With DFT (PBEsol), we obtain for Sc2Te3 (scandium(III) telluride) (C2/c, No. 15) a minimum optical phonon frequency ω_min at the Γ point (imaginary modes negative) of 42.27 cm⁻¹, an orientation-averaged linear thermal expansion coefficient αL(300 K) of 13.07 10⁻⁶/K, a Grüneisen parameter at 300 K of 1.151, a Cp at 300 K of 121.95 J/(mol K) and a S(298.15 K) of 202.75 J/(mol K).

Calculations on B3P2Sb (P3m1) with PET-OMAD-S (machine-learned potential) yield a minimum optical phonon frequency ω_min at the Γ point (imaginary modes negative) of 71.40 cm⁻¹, an orientation-averaged linear thermal expansion coefficient αL(300 K) of 2.554 10⁻⁶/K, a Grüneisen parameter at 300 K of 0.519, a Cp at 300 K of 99.36 J/(mol K) and a S(298.15 K) of 93.06 J/(mol K).

Calculations on Mg2PtAg (P4/mmm, No. 123) with PET-OMAD-S (machine-learned potential) yield a minimum optical phonon frequency ω_min at the Γ point (imaginary modes negative) of 81.54 cm⁻¹, an orientation-averaged linear thermal expansion coefficient αL(300 K) of 17.72 10⁻⁶/K, a Grüneisen parameter at 300 K of 1.960, a Cp at 300 K of 96.08 J/(mol K) and a S(298.15 K) of 139.88 J/(mol K).

Calculations on AuAgTe4 (P2/c) with DFT (PBEsol) yield a minimum optical phonon frequency ω_min at the Γ point (imaginary modes negative) of 47.22 cm⁻¹, an orientation-averaged linear thermal expansion coefficient αL(300 K) of 12.14 10⁻⁶/K, a Grüneisen parameter at 300 K of 0.888, a Cp at 300 K of 147.90 J/(mol K) and a S(298.15 K) of 281.52 J/(mol K).

With r2SCAN meta-GGA, we obtain for anticotunnite magnesium germanide (Mg2Ge) a minimum optical phonon frequency ω_min at the Γ point (imaginary modes negative) of 55.91 cm⁻¹, an orientation-averaged linear thermal expansion coefficient αL(300 K) of 19.46 10⁻⁶/K, a Grüneisen parameter at 300 K of 1.726, a Cp at 300 K of 72.24 J/(mol K) and a S(298.15 K) of 95.37 J/(mol K). Experiment gives Mg2Ge (Fm-3m) a linear thermal expansion coefficient of 15 10⁻⁶/K (300 K), a Grüneisen parameter of 1.46 (polycrystal, 295 K, macroscopic value from thermal expansion and calorimetry), a heat capacity of 16.62 cal/(mol K) (298 K) and a standard entropy of 86.7 J/(mol K) (298 K).

With DFT (PBEsol), we obtain for MgSe (magnesium selenide) (R3m, No. 160) a minimum optical phonon frequency ω_min at the Γ point (imaginary modes negative) of 47.46 cm⁻¹, an orientation-averaged linear thermal expansion coefficient αL(300 K) of 5.114 10⁻⁶/K, a Grüneisen parameter at 300 K of 0.504, a Cp at 300 K of 46.10 J/(mol K) and a S(298.15 K) of 65.76 J/(mol K). Measurements on MgSe (phase not stated) find a standard entropy of 62.8 J/(mol K) (298 K). Measurements on MgSe (rock salt, Fm-3m) find a heat capacity of 47.98 J/(mol K) (298 K).

With r2SCAN meta-GGA, we obtain for V2MoCr (Fm-3m) a minimum optical phonon frequency ω_min at the Γ point (imaginary modes negative) of 242.3 cm⁻¹, an orientation-averaged linear thermal expansion coefficient αL(300 K) of 6.821 10⁻⁶/K, a Grüneisen parameter at 300 K of 1.660, a Cp at 300 K of 93.12 J/(mol K) and a S(298.15 K) of 101.44 J/(mol K).

Calculations on HfPdCuIn (F-43m, No. 216) with r2SCAN meta-GGA yield a minimum optical phonon frequency ω_min at the Γ point (imaginary modes negative) of 110.2 cm⁻¹, an orientation-averaged linear thermal expansion coefficient αL(300 K) of 12.05 10⁻⁶/K, a Grüneisen parameter at 300 K of 2.266, a Cp at 300 K of 100.24 J/(mol K) and a S(298.15 K) of 165.48 J/(mol K).

With DFT (PBEsol), we obtain for PdAg (Pmmn, No. 59) a minimum optical phonon frequency ω_min at the Γ point (imaginary modes negative) of 75.00 cm⁻¹, an orientation-averaged linear thermal expansion coefficient αL(300 K) of 12.66 10⁻⁶/K, a Grüneisen parameter at 300 K of 2.291, a Cp at 300 K of 50.12 J/(mol K) and a S(298.15 K) of 75.62 J/(mol K).

With DFT (PBEsol), we obtain for BaAg2Te2 (I4/mmm, No. 139) a minimum optical phonon frequency ω_min at the Γ point (imaginary modes negative) of 53.64 cm⁻¹, an orientation-averaged linear thermal expansion coefficient αL(300 K) of 25.28 10⁻⁶/K, a CTE perpendicular to c at 300 K of 35.22 10⁻⁶/K, a linear thermal expansion coefficient parallel to the c axis at 300 K of 5.397 10⁻⁶/K, a Grüneisen parameter at 300 K of 2.432 and a Cp at 300 K of 129.75 J/(mol K).

With r2SCAN meta-GGA, we obtain for CoAsTe (Pmn21) a minimum optical phonon frequency ω_min at the Γ point (imaginary modes negative) of 120.5 cm⁻¹, an orientation-averaged linear thermal expansion coefficient αL(300 K) of 8.881 10⁻⁶/K, a Grüneisen parameter at 300 K of 1.448, a Cp at 300 K of 70.71 J/(mol K) and a S(298.15 K) of 89.16 J/(mol K).

With r2SCAN meta-GGA, we obtain for B27 titanium monosilicide (TiSi) a minimum optical phonon frequency ω_min at the Γ point (imaginary modes negative) of 174.1 cm⁻¹, an orientation-averaged linear thermal expansion coefficient αL(300 K) of 7.755 10⁻⁶/K, a Grüneisen parameter at 300 K of 1.512, a Cp at 300 K of 42.68 J/(mol K) and a S(298.15 K) of 39.64 J/(mol K). In the lab, it shows a linear thermal expansion coefficient of 8.8 10⁻⁶/K (293 to 643 K), a heat capacity of 45.4 J/(mol K) (298 K) and a standard entropy of 49 J/(mol K) (orthorhombic, 298 K).

With DFT (PBEsol), we obtain for Mg3Y (Pm-3m, No. 221) a minimum optical phonon frequency ω_min at the Γ point (imaginary modes negative) of 160.8 cm⁻¹, an orientation-averaged linear thermal expansion coefficient αL(300 K) of 16.83 10⁻⁶/K, a Grüneisen parameter at 300 K of 1.306, a Cp at 300 K of 99.00 J/(mol K) and a S(298.15 K) of 137.40 J/(mol K).

Calculations on Ti2SnGeO8 (Cmmm, No. 65) with PET-OMAD-S (machine-learned potential) yield a minimum optical phonon frequency ω_min at the Γ point (imaginary modes negative) of 74.37 cm⁻¹, an orientation-averaged linear thermal expansion coefficient αL(300 K) of 6.451 10⁻⁶/K, a Grüneisen parameter at 300 K of 1.343, a Cp at 300 K of 224.2 J/(mol K) and a S(298.15 K) of 196.9 J/(mol K).

With PET-OMAD-S (machine-learned potential), we obtain for MoAl (Cmmm) a minimum optical phonon frequency ω_min at the Γ point (imaginary modes negative) of 89.08 cm⁻¹, an orientation-averaged linear thermal expansion coefficient αL(300 K) of 7.872 10⁻⁶/K, a Grüneisen parameter at 300 K of 1.765, a Cp at 300 K of 45.06 J/(mol K) and a S(298.15 K) of 51.30 J/(mol K).

With PET-OMAD-S (machine-learned potential), we obtain for ZrNbCN (P4/mmm, No. 123) a minimum optical phonon frequency ω_min at the Γ point (imaginary modes negative) of 180.2 cm⁻¹, an orientation-averaged linear thermal expansion coefficient αL(300 K) of 5.992 10⁻⁶/K, a CTE perpendicular to c at 300 K of 7.051 10⁻⁶/K, a linear thermal expansion coefficient parallel to the c axis at 300 K of 3.876 10⁻⁶/K, a Grüneisen parameter at 300 K of 1.669 and a Cp at 300 K of 77.28 J/(mol K).